S<sub>3</sub>SeW<sub>2</sub> (Pm), H<sub>i</sub> by r2SCAN+rVV10 with HSE06 band edges → unpaired electrons (charge +1) 0.00, unpaired electrons (charge 0) 1, unpaired electrons (charge -1) 0.00
C14H16N2O6 (P-1) by rVV10 (remark: without LO-TO splitting) → highest zone-center phonon 3515 cm⁻¹
Na<sub>2</sub>S<sub>6</sub>Sc<sub>2</sub>Te (C2/m) by r²SCAN → computed band gap 2.30 eV
bismuth scandate (R-3) by r2SCAN shifted to the HSE06 gap → refractive index at long wavelengths 2.32, electronic permittivity 5.37, refractive index at 589 nm 2.41, birefringence at long wavelengths 0.012, birefringence at 589 nm 0.003, Abbe number 20
CoNi2Pt6 (P-1) by r2SCAN+SOC → magnetic anisotropy constant 1.27 MJ/m³, magnetic anisotropy field 5.6 T, magnetic hardness parameter 2.21, bound on the energy product 65 kJ/m³, spin magnetisation 0.57 T
geversite (platinum diantimonide) by MS2 → volume 22.5 Å³ per atom; vs lab value: volume = 22.28 Å³/atom (diffraction)
tribarium silicate (I4/mcm), V<sub>Ba</sub>, Wyckoff position 8h (0.18, 0.68, 0) by r2SCAN with HSE06 band edges (remark: further charges may be stable) → emission width at 300 K (electron capture at charge -1) 0.55 eV
InSiTe<sub>3</sub>(0001)/TiS<sub>2</sub>(0001) heterojunction by r2SCAN+rVV10 with HSE06 band edges → valence offset (film less substrate) 0.0329 eV, conduction offset (film less substrate) 0.292 eV
monolayer TiS3 on TiS2 by r2SCAN+rVV10 → unrelaxed work of separation 0.291 J/m², spacing 3.28 Å, work function of the contact 5.92 eV, change of vacuum level on adding the sheet -0.337 eV
Bi<sub>2</sub>ClNdO<sub>4</sub> (P4/mmm) by HSE (remark: 4f levels left out) → computed least direct gap 2.79 eV
GdPt<sub>2</sub>Si<sub>2</sub> (P4/nmm) by r²SCAN → bulk modulus 165 GPa
In<sub>3</sub>Ir<sub>2</sub>Y<sub>2</sub>Zr (Amm2) by r²SCAN → states at the Fermi level per eV per atom of its element (Y 4d) 0.48, states at the Fermi level per eV per atom of its element (Zr 4d) 0.60, states at the Fermi level per eV per atom of its element (Ir 5d) 0.43, states at the Fermi level per eV per atom of its element (In 5s) 0.041, states at the Fermi level per eV per atom of its element (In 5p) 0.46
BaO<sub>3</sub>Zn<sub>2</sub> (Immm), O<sub>i</sub> by r2SCAN with HSE06 band edges → transition level above valence band (0/-2) 1.79 eV, transition level below conduction band (0/-2) 1.36 eV
TiFe4Si3 (P4/mmm) by r²SCAN → bulk modulus 264 GPa
MnSbSnSr (Cmcm) by r²SCAN → density of states within about 0.4 eV of the Fermi level 0.435 states/eV per atom, spin polarisation near the Fermi level -9.39 %, highest zone-centre vibration of the computed cell 194.5 cm⁻¹, largest spin moment on one atom 4.179 μB
Br<sub>2</sub>OOs (Immm) by vdW-DF-cx (remark: without LO-TO splitting) → highest zone-center phonon 870 cm⁻¹
CuSeO3 (P-1) by r²SCAN → elastic constant (C44) 15.0 GPa, elastic constant (C55) 37.0 GPa, elastic constant (C66) 23.3 GPa, elastic constant (C14) -3.7 GPa, elastic constant (C15) 4.7 GPa, elastic constant (C16) 7.1 GPa
LaNiAl (C2/m) by PBEsol+DMFT → largest lasting moment of a d shell in the paramagnet 0.029 μB, largest instantaneous moment of a d shell 0.990 μB, mass enhancement of the quasiparticles 1.091
Ge<sub>2</sub>Rh<sub>2</sub>Yb (I4/mmm) by r²SCAN → nearest neighbours (Rh–Ge) 2.44 Å, nearest neighbours (Yb–Ge) 3.18 Å
BiSnF5 (C2/c) by r²SCAN → electron effective mass 0.71 electron masses
Br<sub>8</sub>PuRbSr<sub>2</sub> (P2/m) by r2SCAN+rVV10 → site moments (Pu) 4.80 μB
(11-20) InO<sub>3</sub>Sb surface (R3m), film 8.9 angstroms in thickness by HSE → surface ionization energy 7.77 eV
BaCaCoN<sub>2</sub> (C2/m) by r²SCAN → elastic constant (C44) 20.8 GPa, elastic constant (C55) 21.3 GPa, elastic constant (C66) 22.2 GPa, elastic constant (C15) -3.5 GPa, elastic constant (C25) -3.3 GPa, elastic constant (C35) 2.1 GPa
low quartz (silicon dioxide), Cu<sub>i</sub>–C<sub>O</sub> center by HSE (remark: C_O–Cu_i(+3) may not be converged; the host may rearrange around C_O–Cu_i(+3)) → transition level above valence band (+3/+2) 0.44 eV, transition level below conduction band (+3/+2) 7.34 eV